compound; space group; functional; result; measured
AgCuAl₆; #225; DFT-r2SCAN; "lowest optical phonon at the zone centre (negative if imaginary) 79.82 cm⁻¹; mean linear thermal expansion coefficient at 300 K 20.92 10⁻⁶/K; mean Grüneisen parameter at 300 K 2.522; heat capacity at constant pressure at 300 K 195.04 J/(mol K); entropy at 298.15 K 258.48 J/(mol K)"; -
Sc₅AlN₆; #164; PET-OMAD-S (machine-learned potential); "lowest optical phonon at the zone centre (negative if imaginary) 108.7 cm⁻¹; mean linear thermal expansion coefficient at 300 K 9.292 10⁻⁶/K; mean Grüneisen parameter at 300 K 1.944; heat capacity at constant pressure at 300 K 227.5 J/(mol K); entropy at 298.15 K 186.4 J/(mol K)"; -
alpha-quartz SiO2; P3221; PET-OMAD-S (machine-learned potential); "lowest optical phonon at the zone centre (negative if imaginary) 123.2 cm⁻¹; mean linear thermal expansion coefficient at 300 K 5.562 10⁻⁶/K; thermal expansion coefficient across the c axis at 300 K 4.613 10⁻⁶/K; thermal expansion coefficient along the c axis at 300 K 7.462 10⁻⁶/K; mean Grüneisen parameter at 300 K 0.287; heat capacity at constant pressure at 300 K 45.69 J/(mol K)"; linear thermal expansion coefficient = 13 10⁻⁶/K (quartz, 293 K), linear thermal expansion coefficient = 14.3 10⁻⁶/K (quartz, in the basal plane, 298 K), linear thermal expansion coefficient = 14 10⁻⁶/K (low quartz, along c, 273 to 833 K), Grüneisen parameter = 0.675 (quartz, 298 K), heat capacity = 44.4 J/(mol K) (quartz, 300 K, constant stress)
Mg₂NiCu; #225; DFT-PBEsol; "lowest optical phonon at the zone centre (negative if imaginary) 114.2 cm⁻¹; mean linear thermal expansion coefficient at 300 K 18.52 10⁻⁶/K; mean Grüneisen parameter at 300 K 1.793; heat capacity at constant pressure at 300 K 95.92 J/(mol K); entropy at 298.15 K 126.60 J/(mol K)"; -
Mg₂TaN₃; #36; DFT-r2SCAN; "lowest optical phonon at the zone centre (negative if imaginary) 135.4 cm⁻¹; mean linear thermal expansion coefficient at 300 K 4.501 10⁻⁶/K; mean Grüneisen parameter at 300 K 0.773; heat capacity at constant pressure at 300 K 107.16 J/(mol K); entropy at 298.15 K 97.08 J/(mol K)"; -
ordered Ga₀.₂Al₀.₈N; #87; DFT-r2SCAN; "lowest optical phonon at the zone centre (negative if imaginary) 248.4 cm⁻¹; mean linear thermal expansion coefficient at 300 K 7.106 10⁻⁶/K; thermal expansion coefficient across the c axis at 300 K 7.298 10⁻⁶/K; thermal expansion coefficient along the c axis at 300 K 6.722 10⁻⁶/K; mean Grüneisen parameter at 300 K 1.785; heat capacity at constant pressure at 300 K 33.54 J/(mol K)"; -
InAl2PAs2; P3m1; DFT-PBEsol; "lowest optical phonon at the zone centre (negative if imaginary) 46.94 cm⁻¹; mean linear thermal expansion coefficient at 300 K 3.555 10⁻⁶/K; thermal expansion coefficient across the c axis at 300 K 3.356 10⁻⁶/K; thermal expansion coefficient along the c axis at 300 K 3.951 10⁻⁶/K; mean Grüneisen parameter at 300 K 0.476; heat capacity at constant pressure at 300 K 134.16 J/(mol K)"; -
InAl₅As₆; #146; PET-OMAD-S (machine-learned potential); "lowest optical phonon at the zone centre (negative if imaginary) 56.89 cm⁻¹; mean linear thermal expansion coefficient at 300 K 4.725 10⁻⁶/K; mean Grüneisen parameter at 300 K 0.586; heat capacity at constant pressure at 300 K 270.0 J/(mol K); entropy at 298.15 K 361.2 J/(mol K)"; -
Ru₂CuAg; #47; PET-OMAD-S (machine-learned potential); "lowest optical phonon at the zone centre (negative if imaginary) 78.56 cm⁻¹; mean linear thermal expansion coefficient at 300 K 10.40 10⁻⁶/K; mean Grüneisen parameter at 300 K 2.149; heat capacity at constant pressure at 300 K 96.84 J/(mol K); entropy at 298.15 K 139.04 J/(mol K)"; -
Ti₂S; #164; DFT-r2SCAN; "lowest optical phonon at the zone centre (negative if imaginary) 177.2 cm⁻¹; mean linear thermal expansion coefficient at 300 K 7.798 10⁻⁶/K; thermal expansion coefficient across the c axis at 300 K 5.613 10⁻⁶/K; thermal expansion coefficient along the c axis at 300 K 12.17 10⁻⁶/K; mean Grüneisen parameter at 300 K 1.355; heat capacity at constant pressure at 300 K 67.11 J/(mol K)"; Ti2S (η): linear thermal expansion coefficient = 10.5 10⁻⁶/K (293 K)
RuRhP; F-43m; DFT-PBEsol; "lowest optical phonon at the zone centre (negative if imaginary) 216.2 cm⁻¹; mean linear thermal expansion coefficient at 300 K 6.986 10⁻⁶/K; mean Grüneisen parameter at 300 K 1.992; heat capacity at constant pressure at 300 K 69.60 J/(mol K); entropy at 298.15 K 81.96 J/(mol K)"; -
potassium tetrachloropalladate(II) (K2PdCl4); #123; DFT-PBEsol; "lowest optical phonon at the zone centre (negative if imaginary) 77.00 cm⁻¹; mean linear thermal expansion coefficient at 300 K 45.69 10⁻⁶/K; thermal expansion coefficient across the c axis at 300 K 35.05 10⁻⁶/K; thermal expansion coefficient along the c axis at 300 K 66.97 10⁻⁶/K; mean Grüneisen parameter at 300 K 1.413; heat capacity at constant pressure at 300 K 174.93 J/(mol K)"; -
Ag₃In; #187; DFT-PBEsol; "lowest optical phonon at the zone centre (negative if imaginary) 56.37 cm⁻¹; mean linear thermal expansion coefficient at 300 K 21.57 10⁻⁶/K; thermal expansion coefficient across the c axis at 300 K 25.97 10⁻⁶/K; thermal expansion coefficient along the c axis at 300 K 12.78 10⁻⁶/K; mean Grüneisen parameter at 300 K 2.714; heat capacity at constant pressure at 300 K 103.60 J/(mol K)"; Ag3In (alloy, P63/mmc): linear thermal expansion coefficient = 18.63 10⁻⁶/K (343 to 523 K, thermomechanical analysis)
MgBe₂Te₃; #9; DFT-PBEsol; "lowest optical phonon at the zone centre (negative if imaginary) 53.28 cm⁻¹; mean electronic relative permittivity 7.002; mean linear thermal expansion coefficient at 300 K 6.734 10⁻⁶/K; mean Grüneisen parameter at 300 K 0.717; heat capacity at constant pressure at 300 K 131.16 J/(mol K); entropy at 298.15 K 183.96 J/(mol K)"; -
InGaAl2Sb4; P-4m2; PET-OMAD-S (machine-learned potential); "lowest optical phonon at the zone centre (negative if imaginary) 42.18 cm⁻¹; mean linear thermal expansion coefficient at 300 K 3.447 10⁻⁶/K; mean Grüneisen parameter at 300 K 0.378; heat capacity at constant pressure at 300 K 187.60 J/(mol K); entropy at 298.15 K 300.24 J/(mol K)"; -
barium triselenide (BaSe3); #63; DFT-r2SCAN; "lowest optical phonon at the zone centre (negative if imaginary) 46.52 cm⁻¹; mean linear thermal expansion coefficient at 300 K 23.75 10⁻⁶/K; mean Grüneisen parameter at 300 K 1.203; heat capacity at constant pressure at 300 K 98.96 J/(mol K); entropy at 298.15 K 184.04 J/(mol K)"; -